{"compound": "PrRhIn5", "space_group": "P4/mmm, #123", "method": "r2SCAN meta-GGA", "formation energy [eV per atom]": -0.58}
{"compound": "Na2BaTc2O3(PO4)2", "space_group": "R32", "method": "HSE06 hybrid DFT", "formation energy [eV per atom]": -2.21}
{"compound": "CsK2TlBr4", "space_group": "P2/m, #10", "method": "r²SCAN+rVV10", "formation energy [eV per atom]": -1.71}
{"compound": "CsNaNp2Cl8", "space_group": "C2/m, #12", "method": "r²SCAN+rVV10", "formation energy [eV per atom]": -2.39}
{"compound": "Hf3WSe5Te3", "space_group": "P3m1", "method": "rVV10", "formation energy [eV per atom]": -0.79}
{"compound": "NaMnMoO4F", "space_group": "C2/c, #15", "method": "r2SCAN meta-GGA", "formation energy [eV per atom]": -2.35}
{"compound": "TaTiVCu", "space_group": "Ama2", "method": "DFT (PBEsol)", "formation energy [eV per atom]": 0.03}
{"compound": "arupite (Ni3(PO4)2·8H2O)", "method": "r²SCAN+U+rVV10", "formation energy [eV per atom]": -1.43}
{"compound": "TiZnGa", "space_group": "P-6m2, #187", "method": "r2SCAN meta-GGA", "formation energy [eV per atom]": -0.39}
{"compound": "CuAg2Zn3", "space_group": "P-3m1", "method": "r2SCAN meta-GGA", "formation energy [eV per atom]": -0.02}
{"compound": "KTlInTaSe4", "space_group": "I222, #23", "method": "WC", "formation energy [eV per atom]": -0.68}
{"compound": "LiMnInF6", "space_group": "P42nm, #102", "method": "r²SCAN+U", "formation energy [eV per atom]": -2.95}
{"compound": "CdI2-type GeI2", "space_group": "P-3m1, #164", "measured": "formation enthalpy -0.2689 eV/atom (powder, 298 K, solution calorimetry)", "method": "r2SCAN meta-GGA", "formation energy [eV per atom]": -0.31}
{"compound": "Li5Cu(PO4)2", "space_group": "Pm", "method": "r2SCAN meta-GGA", "formation energy [eV per atom]": -2.35}
{"compound": "La3Ni2Au", "space_group": "P4/mmm, #123", "method": "BEEF-vdW", "formation energy [eV per atom]": -0.46}
{"compound": "MgScIrNi", "space_group": "F-43m", "method": "revTPSS", "remark": "doubtful: it includes the strain energy of another functional's geometry", "formation energy [eV per atom]": -0.49}
{"compound": "TaTiZnGa", "space_group": "I-4m2, #119", "method": "r2SCAN meta-GGA", "formation energy [eV per atom]": -0.28}
{"compound": "Pb4ZnSeTe4", "space_group": "I4/mmm, #139", "method": "SevenNet-l3i5 (machine-learned potential)", "formation energy [eV per atom]": -0.36}
{"compound": "CuAl2-type Zr2Ni", "measured": "formation enthalpy -93.61 kJ/mol, or -0.3234 eV/atom (298 K, direct synthesis calorimetry)", "method": "r2SCAN meta-GGA", "formation energy [eV per atom]": -0.31}
{"compound": "VCuSi", "space_group": "P63/mmc, #194", "method": "r2SCAN meta-GGA", "formation energy [eV per atom]": -0.26}
{"compound": "POCl3", "space_group": "Pnma, #62", "measured": "POCl3 (phase not stated): formation enthalpy -628.9 kJ/mol (298 K)", "method": "r²SCAN+rVV10", "formation energy [eV per atom]": -1.27}
{"compound": "MgHg3S2Se2", "space_group": "Fmm2, #42", "method": "HSE06 hybrid DFT", "formation energy [eV per atom]": -0.56}
{"compound": "Ca3Ni2Si2", "space_group": "Pbcm, #57", "method": "r2SCAN meta-GGA", "formation energy [eV per atom]": -0.53}
{"compound": "RbBF4", "space_group": "Pnma, #62", "measured": "formation enthalpy -1880 kJ/mol (298.15 K, National Bureau of Standards critical evaluation of thermochemical measurements)", "method": "r2SCAN meta-GGA", "formation energy [eV per atom]": -3.25}